Simulation summary

CrSiSe₃ homobilayer by r²SCAN+rVV10 → kn 52.4 GPa/nm, interlayer shear stiffness 12.8 GPa/nm, spacing between the closest atomic planes of the two layers 3.31 Å
NbRuCuSn (F-43m) by r²SCAN shifted to the HSE06 gap → static refractive index n(0) 5.13, electronic dielectric constant 26.3, index of refraction n for 589 nm light 5.53, photon energy at which the direct absorption coefficient reaches 1 μm⁻¹ 1.45 eV, calculated energy difference ΔE (absorption onset minus band gap) 0.84 eV, photon energy at which the direct absorption coefficient reaches 10 μm⁻¹ 1.50 eV
Hf₄MgN₂O (P-6m2) by GGA-PBEsol → density of states within about 0.2 eV of the Fermi energy 0.305 states/eV per atom
V₇N₆ (R-3) by r²SCAN → calculated E_gap 0.00 eV
Sr₆TiO₈ (Fm-3m), Ho substitutional on Sr (Ho_Sr) by r²SCAN with HSE06 band edges (remark: further charges may be stable; 4f levels left out) → (+1/0) level relative to the valence band maximum 3.59 eV, (+1/0) level's depth below the conduction band minimum 1.16 eV
AgCd₂AlS₄ (I-42m), F substitutional on S (F_S) by r²SCAN with HSE06 band edges (remark: further charges may be stable) → (+1/-1) level relative to the valence band maximum 1.94 eV, (+1/-1) level's depth below the conduction band minimum 0.53 eV
Tl₂Hg₃Te₄ (C2/c) by HSEsol → calculated E_gap 1.15 eV [measured: optical gap = 0.9 eV (at an unstated temperature)]
P4₂/mnm TiO₂ (100)/P6₃/m Si₃N₄ (10-10), lattice match 2 by r²SCAN+rVV10 with HSE06 band edges → VBO (TiO₂ − Si₃N₄) -1.76 eV, CBO (TiO₂ − Si₃N₄) -4.17 eV
Na₂LiBr₃ (Immm) by r²SCAN+rVV10 → energy separation ΔE to the next valence band 0.00 eV
Ca₂Au₂Bi (Cmmm) by r²SCAN+rVV10 → ⟨ε2^inter⟩ (800–2500 nm) 12
Sc3RhPt2Ga3 (P-62m) by r²SCAN → N_3d(EF) of Sc in states/(eV·Sc atom) 0.79, N_4d(EF) of Rh in states/(eV·Rh atom) 0.67, N_5d(EF) of Pt in states/(eV·Pt atom) 0.17, N_4s(EF) of Ga in states/(eV·Ga atom) 0.024, N_4p(EF) of Ga in states/(eV·Ga atom) 0.68
CuAuGa2Se4 (I-42m) by r²SCAN → Vzz(Cu) -2.35 ×10²¹ V/m², EFG asymmetry parameter η at the Cu site 0.00, Cu quadrupolar coupling constant CQ (absolute value) 12.5 MHz, highest NQR transition frequency for Cu 6.26 MHz, Vzz(Ga) 1.70 ×10²¹ V/m², EFG asymmetry parameter η at the Ga site 0.00
Cs2TeI6 (Fm-3m), Te vacancy, in equilibrium with the phases into which the crystal would decompose by r²SCAN+rVV10 with HSE06 band edges → E_form (EF at midgap) 2.14 eV
TbYO₂(OH)₂ (Pm) by r²SCAN → a-axis hole effective mass 1.0 m0, hole effective mass along b 1.5 m0, hole effective mass mh* normal to the (001) plane 12 m0
Ti₃Mn₂Ir (P4/mmm) by r²SCAN + spin-orbit coupling → magnetization due to electron spin 0.10 T
La₄YBi₅ (I4/m) by r²SCAN+rVV10 → average Bader volume per La atom 24.9 Å^3, average Bader volume per Y atom 18.6 Å^3, average Bader volume per Bi atom 47.0 Å^3
KCuF5 (Imma) by r²SCAN → hull distance 22 meV per atom, cohesion energy 3.18 eV/atom, calculated density 3.10 g/cc
Im-3m Ta (110)/I4/mcm CuAl₂ (110) interface by r²SCAN+rVV10 → work of separation 3.82 J/m2, shortest interatomic distance across the interface 2.67 Å, work function difference (Ta minus CuAl₂) 0.54 eV
TaRu₂Co (P4/mmm) by GGA-PBEsol → c13 241.9 GPa, c33 405.8 GPa, c44 194.5 GPa, isotropically averaged Drude plasma energy 6.569 eV, basal-plane Drude plasma energy ħω_p 6.588 eV, c-axis Drude plasma frequency 6.531 eV
Ti₃Pd₅ (P4/mmm), neutral Ti vacancy (V_Ti), 2h position, fractional coordinates 0.5, 0.5, 0.36, under titanium-rich conditions by r²SCAN → formation energy before relaxation 2.70 eV
Sc₂NiZn (P4/mmm) by r²SCAN → volume per atom 17.0 Å³/atom
SO2 (Aea2), at 0.5 GPa by G0W0+BSE → binding energy of the first direct exciton 3.825 eV, lowest bright exciton energy 3.567 eV, refractive index at 589 nm including excitonic effects 1.555 [measured: SO2 (Aea2): refractive index = 1.48 (film, at 670 nm, 85 K, two-angle laser interferometry)]
TiAl3-type TaPd₃, (112) surface, terminated by TaPd₃ over TaPd₃ by r²SCAN → outward relaxation of surface Pd atoms relative to the slab center 0.02 Å, outward relaxation of surface Ta atoms relative to the slab center -0.20 Å
B-type Sc₂O₃, electrons in the conduction band by HSE06 + spin-orbit coupling → Seebeck coefficient S at T = 600 K and doping concentration 1e+18 cm⁻³ -676 μV K⁻¹, Seebeck coefficient S at T = 600 K and doping concentration 1e+19 cm⁻³ -478 μV K⁻¹, Seebeck coefficient S at T = 600 K and doping concentration 1e+20 cm⁻³ -286 μV K⁻¹, Seebeck coefficient S at T = 600 K and doping concentration 1e+21 cm⁻³ -127 μV K⁻¹